Calculated properties

With r2SCAN and r2SCAN+rVV10, we obtain for iodic acid (HIO3) (P212121, no. 19) (remark: signs depend on the cell's orientation) a Pockels tensor component r52 of -7.00 pm/V, a Pockels tensor component r63 of -6.11 pm/V and a Pockels tensor component r41 of -5.18 pm/V. With r2SCAN+rVV10, we obtain for a film of NbIr3(100) [Pm-3m] on TaIr3(100) [Pm-3m], coincidence cell 3 a work of separation (WoS) of 7.91 J/m², a shortest interfacial contact distance of 2.75 Å and a CPD of -0.0618 eV. Calculations on LiScRh4Ga2 (R-3m) with r2SCAN yield an incompressibility of 172 GPa. With r2SCAN, we obtain for Hf2ReRh (Fm-3m, no. 225) a heat of formation of -0.73 eV atom⁻¹. Calculations on Hf2NZr (Cmmm, no. 65) with r2SCAN yield a ρλ product along the least favorable axis of 24.9 ×10⁻¹⁶ Ω m². Calculations on PdPt3Ag2S6 (C2/m) with r2SCAN yield a maximum zone-centre vibrational frequency of the computational cell of 357.7 cm^-1 and a formation energy referenced to the P-3m1 phases of Pd2AgS3 and Pt2AgS3 of -4.525 meV atom⁻¹. With HSE06, we obtain for YSiBr5 (P21/m) a computed direct band gap of 2.55 eV and a computed band gap including spin-orbit coupling of 2.54 eV. Calculations on Hf2O8SiSn (I-42m, no. 121) with r2SCAN yield a modulus of elasticity in shear of 43.4 GPa and a Young's modulus of elasticity of 123 GPa. With r2SCAN+rVV10, we obtain for MoZn4In8Sn3Sb15Te (Pm) a max. atomic moment of 2.13 Bohr magnetons, a Js of 0.03 T, a modulus of the electron spin polarization P(EF) of 98 % and an E(lowest non-FM order) − E(FM) of 7 meV per magnetic atom. With a hybrid's calculation of manganese's light (HSE06 ΔSCF on r2SCAN+U's structure, scaled to measurement), we obtain for GeMgO6Te (P-31c, no. 163) a Mn²⁺ emission energy of 2.107 eV. With strained cells' levels (r2SCAN, without spin-orbit coupling), we obtain for InMg2N4Sb (Pmn21, no. 31) a deformation potential constant E1 for electrons of 2.4 eV. Calculations on ZrTiMoO6 (Pc) with r2SCAN+U yield an incompressibility of 224 GPa.